Calculated properties

Crystal, Space group, Case, Functional, Remark, Result, observed
hexagonal La2O3, P-3m1, -, r2SCAN, -, high-frequency dielectric constant 4.45; ionic dielectric constant 21.7; refractive index n 2.11; birefringence Δn 0.027; electronic zero-frequency reflectivity R(0) 0.127; electronic polarizability α_e 10.5 Å³ per formula unit, "electronic permittivity = 4 (refractive index squared), refractive index = 1.89 (at 2000 nm)"
columbite-type magnesium metavanadate, -, -, r2SCAN+U, -, atomic volume 10.1 Å^3/atom, MgV2O6 (C2/m): volume = 11.28 Å³/atom (diffraction)
orthorhombic Hf₂Ir₃Pt₃, #47, -, r2SCAN, -, real part ε_1 of the complex permittivity for 633 nm light 9.8; imaginary relative permittivity (2nk) at 633 nm 20, -
cubic W (tungsten), #225, -, vdW-DF3-opt1, -, computed E_gap 0.00 eV, "W (phase not stated): band gap = 0 eV (a metal, no gap)"
CeHf2MoO8, Cmmm, -, r2SCAN+U shifted to the HSE06 gap, -, computed absorption onset relative to the band gap 0.26 eV; optical absorption edge at 10 μm⁻¹ (direct transitions only) 2.08 eV; ideal PCE at 0.5 μm absorber thickness (direct transitions only) 17.8 %, -
Cs2Cu(SeO3)2, C2/m, -, r2SCAN, -, conduction-band effective mass along b 6.3 mₑ; m_e* (⊥ ab) 38 mₑ, -
orthorhombic BaB₂Se₄, #66, "Se-on-B antisite defect, in the growth that favours it most", r2SCAN+rVV10 with HSE06 band edges, -, defect formation energy of the +3 charge state for E_F at the valence band edge 1.06 eV, -
tetragonal AlTiN₂, #123, -, r2SCAN, -, ΔH_f -1.52 eV per atom, -
monoclinic PbGe₃O₈, #12, -, r2SCAN, -, average Pb-site bond length (6 nearest neighbors) 2.124 angstrom, -
cubic Pt₇In, #225, -, r2SCAN, -, "unscreened Drude plasma energy 5.85 eV; −Re(ε)/Im(ε) at a wavelength of 633 nm 0.90; α_s (opaque sample) 25 %; luminous transmittance of a 10 nm thick film 25 %; mean ε2 over 800–2500 nm (interband only, no Drude term) 53", -
triclinic Ba₄Ca₂Si₆O₁₂(CN₂)₃N₂, #2, -, PBE0, -, computed E_gap 5.67 eV, -
cubic Sr₂ZnIn, #225, -, r2SCAN, -, bulk modulus K 30 GPa, -
orthorhombic OsNF₃, #63, -, r2SCAN+rVV10, -, first-neighbor distance r(Os–N) 1.77 angstrom; first-neighbor distance r(Os–F) 1.89 angstrom, -
(101̄1)-oriented corundum-type chromia surface, -, "O termination above Cr, O and Cr, from the bulk band edges", HSE06, -, surface EA 2.68 eV, Cr2O3 (R-3c): surface electron affinity = 3.93 eV
BaAgSn, P63/mmc, -, r2SCAN, -, mean Ba Bader volume 30.2 Å3; mean Ag Bader volume 29.8 Å3; mean Sn Bader volume 38.6 Å3, -
rhombohedral Sr₃NiO₄, #167, -, MACE-MPA-0 (machine-learned potential), -, wavenumber of the lowest-lying optical phonon at the Brillouin zone centre (negative if imaginary) 76.49 cm-1, -
tetragonal AgZnGaS₃, #122, -, HSE06, -, high-frequency dielectric constant 5.57; min ω_opt(Γ) 39 cm-1; max. Gamma-point phonon frequency (incl. LO/TO splitting) 388 cm-1, -
hexagonal Ca₂VMoN₄, #194, -, r2SCAN, -, ΔH_f -1.14 eV per atom, -
orthorhombic AgCrTiS₄, #24, -, r2SCAN, -, largest sphere-integrated spin magnetisation 2.77 μ_B, -
triclinic C₂₀H₈CoN₆S₈, #2, -, r2SCAN+rVV10, -, Bader partial charge averaged over Co sites 0.71 e; Bader partial charge averaged over C sites 0.13 e; Bader partial charge averaged over N sites -1.30 e; Bader partial charge averaged over H sites 0.11 e; Bader partial charge averaged over S sites 0.45 e, -
trigonal MgSnH₆, #149, -, PBEsol, -, G_H 23.70 GPa; E_Hill 57.03 GPa; C11 55.67 GPa; C12 17.62 GPa; C13 17.21 GPa, -
Co(0001)/1L ZrSe₂, -, -, r2SCAN+rVV10, -, energy per unit area to separate the interface into unrelaxed slabs 1.26 J m⁻²; equilibrium interlayer distance d_eq 2.24 angstrom; work function Φ of the contact 5.04 eV; vacuum-level shift ΔE_vac upon sheet adsorption -0.0345 eV, -
LaNiGa3, I-4m2, -, r2SCAN, -, plasma frequency ω_p 4.61 eV; Fermi velocity v_F (rms) 5.77 ×10⁵ m/s; ρλ 14.0 ×10⁻¹⁶ Ω m²; lowest Drude plasma frequency 4.48 eV; largest principal value of ω_p 4.86 eV; resistivity scaling figure of merit ρλ for the best axis 12.9 ×10⁻¹⁶ Ω m², -
Sr₂MgGe₂O₇ melilite, -, -, r2SCAN, -, Frohlich constant for electrons 2.61; stabilisation energy of the electron polaron 133 meV; electron polaron effective mass 0.72 mₑ; averaged LO-phonon energy E_LO 49 meV, -
GdCu2O4, C2/c, "(110) surface, ending in half a plane of Cu over GdO, from the bulk band edges", HSE06, -, surface EA 4.27 eV, -
monoclinic Y₄BiAs₂Te, #10, -, r2SCAN+rVV10, -, interband contribution to ε_2 at 3 eV 10; interband contribution to ε_2 at 5 eV 10, -
tetragonal Pa₂MgIr₂, #127, -, r2SCAN, -, unscreened Drude plasma energy 2.62 eV; lowest principal unscreened plasma frequency 2.44 eV; first (lowest) plasmon energy 16.02 eV; α_s (opaque sample) 41 %; luminous transmittance of a 10 nm thick film 19 %; width of the hyperbolic region 0.00 eV, -
rhombohedral Bi₂Se₃ (bismuth selenide), #167, -, HSE06, -, computed E_gap 1.02 eV, "Bi2Se3 (tetradymite, R-3m): band gap = 0.27 eV (298 K)"
orthorhombic Sr₂SnS₃, #71, p-type transport, r2SCAN with spin–orbit coupling, -, "Seebeck coefficient (1e+18 cm⁻³ doping, 900 K) 711 μV K⁻¹; Seebeck coefficient (1e+19 cm⁻³ doping, 900 K) 513 μV K⁻¹; Seebeck coefficient (1e+20 cm⁻³ doping, 900 K) 314 μV K⁻¹; Seebeck coefficient (1e+21 cm⁻³ doping, 900 K) 108 μV K⁻¹", -
Zr3Fe2Rh, P4/mmm, "neutral Zr vacancy (next to 8 Fe and 6 Zr), 24-atom cell, from the pure elements", HSE06, doubtful: it includes the strain energy of another functional's geometry, E_f 1.62 eV, -
(111)-oriented cubic PuRh₃ surface, #221, 11.4 Å film, HISS, -, vacuum work function 4.02 eV, -
monoclinic Mo₅Cr, #12, -, LDA, -, electronic DOS in a window of about ±0.2 eV centered on the Fermi energy 0.664 states/eV per atom, -